First-principles data

formula, symmetry, case, theory, cell volume per atom [Å3/atom], lab value
cubic FeNbF₆, No. 225, "biaxial ε_∥ = -0.5%, (001) plane", DFT-r2SCAN, 16, unstrained FeNbF6 (R-3): volume 14.85 Å³/atom (diffraction)